According to DFT-r2SCAN, disodium dimolybdate (Na2Mo2O7) (Cmce) has a theoretical band gap of 3.53 eV.
According to DFT (LDA), Cs3ClBr2 (P-3m1) has a theoretical band gap of 4.47 eV.
According to DFT (LDA), C18H10Cl2O2S2 (P-1) (-3.6% [100] uniaxial strain, lateral dimensions fixed) has a theoretical band gap of 1.19 eV. When unstrained C18H10Cl2O2S2 (P-1) is measured, the optical gap is 2.08 eV (295 K, optical spectroscopy).
According to DFT-HSE06, In2GaP3 (Cmc21) has a theoretical band gap of 1.70 eV.
According to DFT-HSE06, CsLa2Ag3S5 (Cmcm) has a theoretical band gap of 2.70 eV.
At the DFT-HSE06 level, K3Cr2Cl7 (I4/mmm) shows a theoretical band gap of 0.00 eV.
At the DFT-HSE06 level, Pt2Ag5Au5 (C2/m) shows a theoretical band gap of 0.00 eV.
At the DD-r²SCANH with spin-orbit coupling level, Zr4O7(O2) (P1) shows a theoretical band gap of 5.72 eV.
At the DFT-HSE06 level, Na2NdDyS4 (P2/m) (remark: 4f levels left out) shows a theoretical band gap of 3.09 eV.
According to DFT-r2SCAN, Zr3VIn2C2 (P3m1) has a theoretical band gap of 0.00 eV.
According to TASK, zinc telluride (ZnTe) (P6422) (+1.5% [0001] uniaxial strain) has a theoretical band gap of 1.56 eV. As measured, unstrained ZnTe (phase not stated) has a band gap of 2.26 eV (300 K, direct; zincblende and wurtzite not distinguished).
According to r²SCAN+SOC, YPt3Ga4 (P4/mmm) has a theoretical band gap of 0.00 eV.
At the DFT-HSE06 level, Na2CdGeS4 (I-4) shows a theoretical band gap of 3.41 eV.
At the DFT-HSE06 level, Au2In2CuSb (R3m) shows a theoretical band gap of 0.00 eV.
At the DFT-HSE06 level, KLiCdSe2 (P3m1) shows a theoretical band gap of 2.10 eV.
At the DFT-r2SCAN level, ScV2O4 (I41/amd) shows a theoretical band gap of 0.00 eV.
At the DFT-r2SCAN level, Cu2(SO4)3 (R-3) shows a theoretical band gap of 0.69 eV.
According to DFT-HSE06, β-barium metaborate has a theoretical band gap of 6.61 eV. In the lab, it shows a band gap of 6.2 eV (direct).
At the DFT-HSE06 level, yttrium orthotantalate (YTaO4) (P21/c) shows a theoretical band gap of 5.41 eV. Experimentally, YTaO4 (phase not stated) has an optical gap of 5.0 eV (luminescence excitation spectrum).
According to HSEsol, BaTm2CuO5 (Pnma) (remark: 4f levels left out) has a theoretical band gap of 3.70 eV.
At the DFT-HSE06 level, Ag2InGaSe4 (I-42m) shows a theoretical band gap of 0.84 eV. In the lab, AgGa0.5In0.5Se2 (alloy, I-42d) shows a band gap of 1.4 eV (optical transmission edge).
According to r²SCAN+rVV10, Tl2CmP2S7 (C2/m) has a theoretical band gap of 2.34 eV.
At the rev-vdW-DF2 level, Ta2SnS6 (P1) (P1 order) shows a theoretical band gap of 0.22 eV.
At the DFT-r2SCAN level, FrRb2VTe4 (I-42m) shows a theoretical band gap of 0.93 eV.